Computed values

formula & space group & system & method & remark & result & measured \\
\hline
orthorhombic VOF3 (vanadyl trifluoride) & P212121, #19 & - & r²SCAN+rVV10 & - & CBM effective mass 21.00 m_e & - \\
orthorhombic RuIr2 & Immm, #71 & - & DFT-r2SCAN & - & formation energy from the elements -0.04 eV atom⁻¹ & - \\
Nd2BiO2 & P-3m1 & - & r²SCAN+rVV10 & - & plasma frequency anisotropy (ωp,max − ωp,min) 4.02 eV & - \\
cubic Gd3ScC & Pm-3m, #221 & on the lattice of Gd3ScO & PBEsol+SOC & - & N(E) within ~0.2 eV of EF 1.503 states/eV per atom; maximum atom-resolved spin moment 6.849 μB; magnitude of the largest atomic orbital magnetic moment 0.018 μB & - \\
Zr5Mn4Ir & P4/mmm & - & DFT-r2SCAN & - & N_4d(EF) of Zr in states/(eV·Zr atom) 1.01; N_3d(EF) of Mn in states/(eV·Mn atom) 0.45; N_5d(EF) of Ir in states/(eV·Ir atom) 0.24 & - \\
tetragonal BaMnP & P4/nmm, #129 & - & DFT-HSE06 & doubtful: it relaxed to a cell whose proportions differ from the given one's by over 8% & formation energy from the elements -0.81 eV atom⁻¹ & - \\
tetragonal Y2RuCuC & P4/mmm, #123 & - & DFT-r2SCAN & - & shortest Ru–C bond length 1.92 angstrom; shortest Y–C bond length 2.46 angstrom; shortest Y–Cu bond length 3.13 angstrom & - \\
zircon-type ZrSiO4 & - & - & DFT-r2SCAN & - & stiffness matrix element C11 417 GPa; stiffness matrix element C12 66.3 GPa; stiffness matrix element C13 154 GPa; stiffness matrix element C33 480 GPa; stiffness matrix element C44 110 GPa; stiffness matrix element C66 49.0 GPa & C11 424.4 GPa (zircon), C12 70.3 GPa (ultrasonic pulse superposition and phase comparison), C13 154.2 GPa (zircon, single crystal, 298 K), C33 490 GPa (zircon), C44 113.6 GPa (zircon, single crystal, set iii of three), C66 48.5 GPa (zircon, single crystal, nonmetamict) \\